DFT results

## Mn₃FeSe₅ (P1)
HSE06 results
site magnetic moment (max.): 4.34 Bohr magnetons
μ_0M_s: 0.45 T

## Gd3YSbAs3 (Pm-3m)
r2SCAN results
site magnetic moment (max.): 7.05 Bohr magnetons
μ_0M_s: 0.00 T
spin polarization ratio at the Fermi energy (absolute value): 0.0 %
lowest energy among non-FM spin configurations, referenced to FM: -5 meV per magnetic atom

## MnF₄ (Cmce)
r²SCAN+rVV10 results
site magnetic moment (max.): 2.28 Bohr magnetons
μ_0M_s: 0.00 T
lowest energy among non-FM spin configurations, referenced to FM: -10 meV per magnetic atom

## SrFeO₄ (I4₁/amd)
PBE results
site magnetic moment (max.): 1.13 Bohr magnetons
μ_0M_s: 0.00 T
lowest energy among non-FM spin configurations, referenced to FM: -24 meV per magnetic atom

## K₂BeCrF₆ (I4/mmm)
r²SCAN+U results
remark: the magnetic order is undecided
site magnetic moment (max.): 3.09 Bohr magnetons
μ_0M_s: 0.38 T
lowest energy among non-FM spin configurations, referenced to FM: 0.0 meV per magnetic atom

## ScCo (Pm3̄m)
r2SCAN results
site magnetic moment (max.): 1.18 Bohr magnetons
μ_0M_s: 0.00 T
spin polarization ratio at the Fermi energy (absolute value): 0.0 %

## RhP₂O₇ (P2₁)
r2SCAN results
site magnetic moment (max.): 0.47 Bohr magnetons
μ_0M_s: 0.00 T
lowest energy among non-FM spin configurations, referenced to FM: -1.5 meV per magnetic atom

## CrH2 (Pnma)
PBEsol results
site magnetic moment (max.): 0.66 Bohr magnetons
μ_0M_s: 0.00 T
spin polarization ratio at the Fermi energy (absolute value): 0.0 %
lowest energy among non-FM spin configurations, referenced to FM: -9 meV per magnetic atom

## Rb2CuCl4 (Cmce)
r²SCAN+rVV10 results
remark: the magnetic order is undecided
site magnetic moment (max.): 0.59 Bohr magnetons
μ_0M_s: 0.06 T
lowest energy among non-FM spin configurations, referenced to FM: 0.0 meV per magnetic atom

## Rb₃Ni₂MnCl₉ (P4/mmm)
r²SCAN+U+rVV10 results
site magnetic moment (max.): 4.39 Bohr magnetons
μ_0M_s: 0.00 T
lowest energy among non-FM spin configurations, referenced to FM: -106 meV per magnetic atom

## U₂MnC₃ (Immm)
r2SCAN results
site magnetic moment (max.): 2.25 Bohr magnetons
μ_0M_s: 0.00 T
spin polarization ratio at the Fermi energy (absolute value): 0.0 %

## Ni₂MnSe₂ (Immm)
r2SCAN results
site magnetic moment (max.): 4.21 Bohr magnetons
μ_0M_s: 0.40 T
spin polarization ratio at the Fermi energy (absolute value): 66 %

## U₂PtC₂ (I4/mmm)
r2SCAN results
site magnetic moment (max.): 1.32 Bohr magnetons
μ_0M_s: 0.48 T
spin polarization ratio at the Fermi energy (absolute value): 35 %
lowest energy among non-FM spin configurations, referenced to FM: 33 meV per magnetic atom

## Mn₃Co₆Ge₂As (I4/mmm)
r2SCAN results
site magnetic moment (max.): 3.29 Bohr magnetons
μ_0M_s: 1.34 T
spin polarization ratio at the Fermi energy (absolute value): 97 %
lowest energy among non-FM spin configurations, referenced to FM: 132 meV per magnetic atom

## FeCuSb (P4/nmm)
r2SCAN results
site magnetic moment (max.): 2.82 Bohr magnetons
μ_0M_s: 0.63 T
spin polarization ratio at the Fermi energy (absolute value): 22 %
lowest energy among non-FM spin configurations, referenced to FM: 17 meV per magnetic atom
measured: ordered moment 1.5 μB (for Fe, neutron powder diffraction), saturation moment per atom 0.5667 μB (polycrystal, 2 K, SQUID magnetometry)

## YMnAsO (P4/nmm)
r2SCAN results
site magnetic moment (max.): 3.79 Bohr magnetons
μ_0M_s: 0.00 T
lowest energy among non-FM spin configurations, referenced to FM: -508 meV per magnetic atom

## KNiO (C2/m)
r²SCAN+rVV10 results
site magnetic moment (max.): 0.61 Bohr magnetons
μ_0M_s: 0.00 T
lowest energy among non-FM spin configurations, referenced to FM: -10.3 meV per magnetic atom

## Sr2ScOsO6 (I4/m)
PBE results
site magnetic moment (max.): 1.20 Bohr magnetons
μ_0M_s: 0.00 T
spin polarization ratio at the Fermi energy (absolute value): 0.0 %
lowest energy among non-FM spin configurations, referenced to FM: -131 meV per magnetic atom
measured: Sr2ScOsO6 (P21/c): ordered moment 1.6 μB (powder, for Os, neutron diffraction)

## MnFe₃N (Pm3̄m)
r2SCAN results
site magnetic moment (max.): 3.74 Bohr magnetons
μ_0M_s: 2.41 T
spin polarization ratio at the Fermi energy (absolute value): 69 %
lowest energy among non-FM spin configurations, referenced to FM: 49 meV per magnetic atom

## RbCrCl₄ (P4/mmm)
r²SCAN+U results
site magnetic moment (max.): 2.72 Bohr magnetons
μ_0M_s: 0.00 T
lowest energy among non-FM spin configurations, referenced to FM: -39 meV per magnetic atom

## GdRu₄Si₄ (P4/nmm)
r2SCAN results
site magnetic moment (max.): 7.06 Bohr magnetons
μ_0M_s: 0.62 T
spin polarization ratio at the Fermi energy (absolute value): 2 %
lowest energy among non-FM spin configurations, referenced to FM: 0.0 meV per magnetic atom

## Ba₃Sc₂Cr₂As₂O₅ (I4/mmm)
r2SCAN results
site magnetic moment (max.): 3.19 Bohr magnetons
μ_0M_s: 0.00 T
spin polarization ratio at the Fermi energy (absolute value): 0.0 %
lowest energy among non-FM spin configurations, referenced to FM: -82 meV per magnetic atom

## Ba₂Cr₂N₅ (R3̄m)
r2SCAN results
remark: the magnetic order is undecided
site magnetic moment (max.): 0.27 Bohr magnetons
μ_0M_s: 0.05 T
spin polarization ratio at the Fermi energy (absolute value): 23 %
lowest energy among non-FM spin configurations, referenced to FM: 0.0 meV per magnetic atom

## Tl7CuF9 (C2/m)
r2SCAN results
site magnetic moment (max.): 0.69 Bohr magnetons
μ_0M_s: 0.00 T
lowest energy among non-FM spin configurations, referenced to FM: -89 meV per magnetic atom

## EuMoN2 (R-3m)
PBE results
site magnetic moment (max.): 6.33 Bohr magnetons
μ_0M_s: 1.53 T
spin polarization ratio at the Fermi energy (absolute value): 53 %
lowest energy among non-FM spin configurations, referenced to FM: 21 meV per magnetic atom

## MnSnO₄ (P2₁/c)
r²SCAN+U results
site magnetic moment (max.): 2.61 Bohr magnetons
μ_0M_s: 0.00 T
lowest energy among non-FM spin configurations, referenced to FM: -8 meV per magnetic atom

## NaCoFeO3 (Cc)
r²SCAN+U results
site magnetic moment (max.): 3.69 Bohr magnetons
μ_0M_s: 0.00 T
lowest energy among non-FM spin configurations, referenced to FM: -136 meV per magnetic atom

## Li₃GdRh₅B (P2/m)
r2SCAN results
site magnetic moment (max.): 7.06 Bohr magnetons
μ_0M_s: 0.51 T
spin polarization ratio at the Fermi energy (absolute value): 16 %

## double perovskite La₂FeCrO₆ (R3̄)
r²SCAN+rVV10 results
site magnetic moment (max.): 3.84 Bohr magnetons
μ_0M_s: 0.20 T
lowest energy among non-FM spin configurations, referenced to FM: -65 meV per magnetic atom

## VP₂O₇ (P2₁)
r²SCAN+U results
site magnetic moment (max.): 0.83 Bohr magnetons
μ_0M_s: 0.10 T
lowest energy among non-FM spin configurations, referenced to FM: 1 meV per magnetic atom

## orthorhombic perovskite CuSeO₃
r²SCAN+rVV10 results
site magnetic moment (max.): 0.67 Bohr magnetons
μ_0M_s: 0.20 T
lowest energy among non-FM spin configurations, referenced to FM: 7 meV per magnetic atom
measured: saturation moment per atom 0.14 μB (powder, magnetometry); CuSeO3 (monoclinic, P21/c): ordered moment 0.73 μB (for Cu, 1.5 K, neutron diffraction)

## NaMnSn2S6 (P312)
PBE results
site magnetic moment (max.): 2.18 Bohr magnetons
μ_0M_s: 0.00 T
spin polarization ratio at the Fermi energy (absolute value): 0.0 %
lowest energy among non-FM spin configurations, referenced to FM: 0.0 meV per magnetic atom